DFT results

DFT (r2SCAN) gives half-Heusler TiNiSn (F-43m) a longitudinal sound speed of 5.74 km s⁻¹, a transverse sound speed cT of 3.25 km s⁻¹ and a TD of 416 K. In experiments on it, the Debye temperature is 417 K (calorimetric, low-temperature specific heat).